Al$_{3}$La$_{2}$Ge [Pmm2]
functional: OFR2
cell volume per atom: 24.0 Å³/atom

Bi6GaNb3O18 [P1]
functional: r²SCAN
formation energy: -2.01 eV atom⁻¹

Li3AlF6 [Pna21]
functional: r²SCAN
maximum phonon frequency: 737 cm-1
highest LO phonon frequency at Γ: 737 cm-1
mean phonon frequency: 350 cm-1
Debye temperature from the mean lattice vibrational frequency: 671 K
largest phonon band gap: 0 cm-1
E$_{ZPE}$: 65.0 meV per atom

WSc$_{3}$N$_{5}$ [Pnma]
functional: r²SCAN
density ρ: 6.00 g cm⁻³
cohesive energy: 6.21 eV atom⁻¹

Ba$_{5}$O$_{13}$P$_{3}$ [P6$_{3}$/m]
functional: HSE
calculated E$_{g}$^dir: 3.17 eV

AlIn$_{2}$Y$_{6}$ [P$\bar{6}$2m]
functional: r²SCAN
saturation magnetisation μ_0M_s: 0.21 T
spin polarization at the Fermi level: 43 %

Ti3SnN [Cmcm]
functional: HISS+SOC
D(E) averaged from about 0.4 eV below to about 0.4 eV above E$_{F}$: 0.413 states/eV per atom

ZnCd$_{2}$MgO$_{4}$ [Imma], Al replacing Zn
functional: HSE
remark: further charges may be stable
donor level (1+/0) above E$_{v}$: 1.92 eV
donor level (1+/0) below E$_{c}$: 0.00 eV

CoRhMnGe [F$\bar{4}$3m], -1% axial strain in the [111] direction
functional: PBEsol+DMFT
largest persistent d-electron local moment in the paramagnet: 3.635 μ_B
largest instantaneous d-shell magnetic moment: 3.776 μ_B

Ga$_{2}$PSb [R3m], +2.4% axial strain in the [0001] direction
functional: LDA
calculated E$_{gap}$: 0.00 eV

MgCs$_{2}$GeTe$_{4}$ [I$\bar{4}$2m]
functional: Boltzmann equation in r²SCAN+rVV10
coherence fraction κ$_{C}$/(κ$_{P}$ + κ$_{C}$) at 300 K from r2SCAN BTE calculations: 6.21 %
κ$_{L}$,max/κ$_{L}$,min at 300 K (r2SCAN, BTE): 2.22
smallest eigenvalue of the κ$_{L}$ tensor at 300 K (r2SCAN-BTE): 0.76 W/(m K)
mean relative phonon linewidth at 300 K (BTE, r2SCAN): 2.10 %
isotropically averaged lattice contribution to the thermal conductivity at 300 K (vdW-corrected r2SCAN): 1.07 W/(m K)

Cu$_{3}$Mo [Fm$\bar{3}$m]
functional: GGA-PBEsol
frequency of the lowest Γ-point optical mode (negative values denote imaginary frequencies): 175.2 cm-1

GaLa$_{2}$CaN [P4/mmm]
functional: r²SCAN+rVV10
reflectivity at 450 nm: 46 %
reflectivity at 550 nm: 48 %
reflectivity at 633 nm: 48 %
reflectivity at 650 nm: 47 %

HoLi$_{3}$Sb$_{2}$ [P$\bar{3}$m1], O replacing Sb
functional: r²SCAN with HSE06 band edges
remark: 4f levels left out
donor level (1+/0) above E$_{v}$: 0.07 eV
donor level (1+/0) below E$_{c}$: 0.07 eV

HfTaP$_{3}$O$_{12}$ [R3c], 300 K
functional: r²SCAN
volumetric heat capacity at constant volume: 1.82 MJ/(m³ K)

Pd$_{5}$SrP$_{2}$ [Immm]
functional: r²SCAN
real part of the dielectric constant at a wavelength of 633 nm: 0.94
ε$_{2}$ at 633 nm: 13

InMg$_{2}$PN$_{4}$ [Pmn2$_{1}$]
functional: Boltzmann equation in r²SCAN
coherence fraction κ$_{C}$/(κ$_{P}$ + κ$_{C}$) at 300 K from r2SCAN BTE calculations: 0.57 %
κ$_{L}$,max/κ$_{L}$,min at 300 K (r2SCAN, BTE): 1.34
smallest eigenvalue of the κ$_{L}$ tensor at 300 K (r2SCAN-BTE): 25.14 W/(m K)
mean relative phonon linewidth at 300 K (r2SCAN): 0.6 %
r2SCAN direction-averaged lattice thermal conductivity κ$_{L}$ at 300 K: 30.7 W/(m K)

GaAgV [P2$_{1}$/m]
functional: r²SCAN
⟨V$_{Bader}$⟩(V): 12.4 Å^3
⟨V$_{Bader}$⟩(Ag): 17.4 Å^3
⟨V$_{Bader}$⟩(Ga): 16.7 Å^3

C$_{32}$H$_{24}$Br$_{4}$N$_{8}$O$_{10}$Zn [P$\bar{1}$]
functional: r²SCAN+rVV10
m$_{e}$*: 4.30 m_e

umangite (Cu$_{3}$Se$_{2}$)
functional: r²SCAN
formation energy: -0.19 eV atom⁻¹
lab value: formation enthalpy -94.6 kJ/mol (powder, 298.15 K, EMF)

YGe on Si(111)
functional: r²SCAN with HSE06 band edges
n-SBH: 0.39 eV
p-SBH: 0.73 eV

NbTaIrO$_{7}$ [P2$_{1}$/c]
functional: r²SCAN+rVV10
formation energy: -2.40 eV atom⁻¹

TaCu$_{2}$Gd$_{2}$LaSrO$_{10}$ [P$\bar{1}$]
functional: r²SCAN+U
magnetic moment per atom: 0.00 μB per atom

tetragonal Si$_{3}$Ge(112) [diamond structure (110)] on top of hexagonal AlN(11$\bar{2}$0)
functional: r²SCAN+rVV10
work of separation per unit area: 2.18 J/m^2
minimum interfacial distance: 1.79 angstrom
interfacial dipole shift: 1.51 eV

V3AlC2 [P63/mmc]
functional: r²SCAN
shear modulus: 163 GPa
modulus of elasticity in tension: 388 GPa

FrZnAmSe3 [Cmcm]
functional: r²SCAN+rVV10
number of electrons in occupied 3d states per Zn atom: 10
E$_{F}$-referenced center of mass of the occupied Zn 3d partial DOS: -7.09 eV
number of electrons in occupied 6d states per Am atom: 2.1
number of electrons in occupied 5f states per Am atom: 6.4
E$_{F}$-referenced center of mass of the occupied Am 5f partial DOS: -0.87 eV
number of electrons in occupied 4p states per Se atom: 4.8

RbCe2SbS8 [Cm]
functional: r²SCAN+rVV10
m$_{e}$*: 25.00 m_e

WFe2Pt [P4/mmm]
functional: r²SCAN
real part of the dielectric constant at a wavelength of 633 nm: -4.5
ε$_{2}$ at 633 nm: 28

U$_{2}$Na$_{2}$O$_{7}$ [C2/m]
functional: r²SCAN
energy above hull (E$_{hull}$): 0.0 meV per atom
cohesive energy: 6.02 eV atom⁻¹
density ρ: 6.57 g cm⁻³
energy of formation including the spin-orbit interaction: -3.057 eV atom⁻¹
lab value: U2Na2O7 (clarkeite, R-3m): density 6.39 g/cm³; U2Na2O7 (phase not stated): formation enthalpy -3203.8 kJ/mol, or -3.0187 eV/atom (powder, 298.15 K, solution calorimetry)

MnBaO$_{3}$ [P$\bar{3}$m1]
functional: r²SCAN
remark: not the ground state; doubtful
m$_{e}$*: 1.95 m_e

Ga$_{4}$Ca$_{2}$SrO$_{9}$ [R32], keeping the SrCa$_{2}$In$_{4}$O$_{9}$ lattice
functional: r²SCAN
mean distance to the closest neighbouring atom: 2.182 angstrom
average Ga-site bond length (6 nearest neighbors): 2.137 angstrom

Ba$_{7}$NbB$_{6}$O$_{18}$ [R$\bar{3}$]
functional: r²SCAN
rms displacement of O along c at 298 K: 0.104 angstrom
root mean square atomic displacement (O, ⊥ c, 298 K): 0.114 angstrom